Computed values

TiRuGe [P-6m2] / DFT (r2SCAN) / theoretical density 8.175 g/cc / mean nearest-neighbour distance 2.566 angstrom / lattice parameter a 4.208 angstrom / lattice parameter c 2.935 angstrom / mean distance d_avg of the 3 nearest atoms from the Ru site 2.429 angstrom
hcp Ru [P63/mmc], +1% uniaxial strain along [1-100] / EAM (force field) / cell volume per atom 13.7 Å³ per atom [lab value: unstrained Ru (P63/mmc): volume = 13.55 Å³/atom (diffraction)]
C11H17N3O3 [Pc] / r2SCAN+rVV10 / elastic constant C44 10.9 GPa / elastic constant C55 8.4 GPa / elastic constant C66 7.0 GPa / elastic constant C15 0.0 GPa / elastic constant C25 -4.1 GPa / elastic constant C35 -6.0 GPa
Ba3SrZn2 [P4mm] / r2SCAN+rVV10 (remark: metallic, and in good metals electrons carry most of the heat) / K/G 1.53 / longitudinal sound velocity 2.67 km s⁻¹ / transverse speed of sound 1.58 km s⁻¹ / Debye-averaged speed of sound 1.75 km s⁻¹ / Debye temperature 151 K / minimum lattice contribution to the thermal conductivity 0.27 W/m-K
TaNi4Pd [F-43m] / DFT (r2SCAN) / electronic density of states at the Fermi level N(EF) 0.52 per eV per atom
chalcopyrite CdSiSb2 / r2SCAN+rVV10 and r2SCAN / electron polaron coupling constant α 0.038 / Eb (electron polaron) 0.71 meV / effective mass of the electron polaron 0.051 m_0 / Fröhlich α (holes) 0.066 / h⁺ polaron binding energy 1.2 meV / average longitudinal optical (LO) phonon energy 19 meV
Sr2Mg5Zn5 [Pmmm] / DFT (r2SCAN) / electronic density of states at the Fermi level N(EF) 0.44 per eV per atom
Bi3In3S8 [R-3m] / r2SCAN+rVV10 / S 3p PDOS per atom integrated over occupied states 4.6 / sulfur 3p band centre (filled states only, Fermi level at zero) -4.07 eV
Bi3OsO7 [P21] / DFT (r2SCAN) / separation of the two highest valence bands in the VBM spin channel 0.00 eV
Y2Cu2Zn15 [R-3m] / DFT (r2SCAN) / real part of the dielectric constant at a wavelength of 633 nm -3.2 / ε2 at 633 nm 17
BaSc2Si3O10 [P21/m], zirconium dopant on a scandium site / DD-RSH-CAM / ε(+/0) − Ev 6.86 eV / Ec − ε(+/0) 1.91 eV / ε(0/-) − Ev 7.76 eV / Ec − ε(0/-) 1.01 eV
C14H12F12I2N2 [P-1] / r2SCAN+rVV10 / elastic constant C11 22.8 GPa / elastic constant C12 6.7 GPa / elastic constant C13 13.7 GPa / elastic constant C22 18.5 GPa / elastic constant C23 13.1 GPa / elastic constant C33 33.3 GPa